r2SCANh gives LaV2Al20 (Fd-3m, #227) an a of 14.466 Å. Experiment gives LaV2Al20 (Fd-3m) a = 14.622 Å (CeCr2Al20-type cubic, powder, 300 K, X-ray diffraction).

r2SCAN gives Lu2CoGa8 (P4/mmm, #123) an unscreened intraband plasma energy of 5.24 eV, a minimum unscreened ħω_p over polarizations of 3.49 eV, a lowest plasmon energy of 14.99 eV, a plasmonic figure of merit −ε′/ε″ at 633 nm of 0.06, a solar-weighted absorptance of an optically thick sample of 35 % and a light transmittance τ_v of a 10 nm layer of 14 %.